Values from experiment

## NaC6Br4O2 (P21/c, Z = 2, 100 K, diffraction)
Experimental results
volume of the unit cell: 462 Å³

## PrNiO3 (orthorhombic perovskite, Pnma, Z = 4, ceramic, Pbnm setting, powder diffraction)
Experimental results
volume of the unit cell: 222 Å³

## WSCl4 (P-1, 12 atoms per cell, diffraction)
Experimental results
volume of the unit cell: 315 Å³

## Cs2SnBr6 (cubic vacancy-ordered perovskite, Fm-3m, 36 atoms per cell, powder XRD)
Experimental results
volume of the unit cell: 1270 Å³

## BiPbClO2 (Cmcm, Z = 4, diffraction)
Experimental results
volume of the unit cell: 390 Å³

## BaAl2Ge2 (Pnma, 20 atoms per cell, diffraction)
Experimental results
volume of the unit cell: 480 Å³

## Eu2OI2 (Ibam, 20 atoms per cell, single crystal, single-crystal diffraction)
Experimental results
volume of the unit cell: 630 Å³

## GdMn2 (MgCu2 type, Fd-3m, Z = 8, X-ray diffraction)
Experimental results
volume of the unit cell: 462 Å³

## ThB6 (CaB6 type, Pm-3m, 7 atoms per cell)
Experimental results
volume of the unit cell: 69 Å³

## PtSn4 (orthorhombic PtSn4 type, Ccce, Z = 4, single crystal, 300 K, Ccca setting, single-crystal X-ray diffraction)
Experimental results
volume of the unit cell: 465 Å³

## Cr2TeO6 (P42/mnm, 18 atoms per cell, diffraction)
Experimental results
volume of the unit cell: 186 Å³

## Ag4Bi2O5 (Pnna, Z = 4, diffraction)
Experimental results
volume of the unit cell: 714 Å³

## KMnF3 (Pm-3m, Z = 1, 235 K, high-resolution time-of-flight neutron powder diffraction)
Experimental results
volume of the unit cell: 73 Å³

## InAs (cubic, F-43m, 8 atoms per cell)
Experimental results
volume of the unit cell: 220 Å³

## Ba5Tm8Zn4O21 (I4/m, 76 atoms per cell, diffraction)
Experimental results
volume of the unit cell: 1060 Å³

## C7H5Cl2FN2O3 (P-1, Z = 2, 173 K, diffraction)
Experimental results
volume of the unit cell: 455 Å³

## Y2Mo2O7 (Fd-3m, Z = 8, diffraction)
Experimental results
volume of the unit cell: 1070 Å³

## C10H4CuN5O2 (P-1, 44 atoms per cell, 295 K, diffraction)
Experimental results
volume of the unit cell: 538 Å³

## CaH12Br2O6 (P321, Z = 1, diffraction)
Experimental results
volume of the unit cell: 232 Å³

## Ni2ScSbO6 (trigonal corundum-related Ni3TeO6 type, R3, hexagonal axes, 30 atoms per cell, 295 K, hexagonal setting, X-ray powder diffraction)
Experimental results
volume of the unit cell: 324 Å³

## CdPr (cubic, Pm-3m, 2 atoms per cell)
Experimental results
volume of the unit cell: 56 Å³

## PaO (Fm-3m, Z = 4, diffraction)
Experimental results
volume of the unit cell: 119 Å³

## USb2 (anti-Cu2Sb type, P4/nmm, Z = 2, single crystal)
Experimental results
volume of the unit cell: 160 Å³

## CsPb2Cl5 (I4/mcm, Z = 4, 223 K, diffraction)
Experimental results
volume of the unit cell: 966 Å³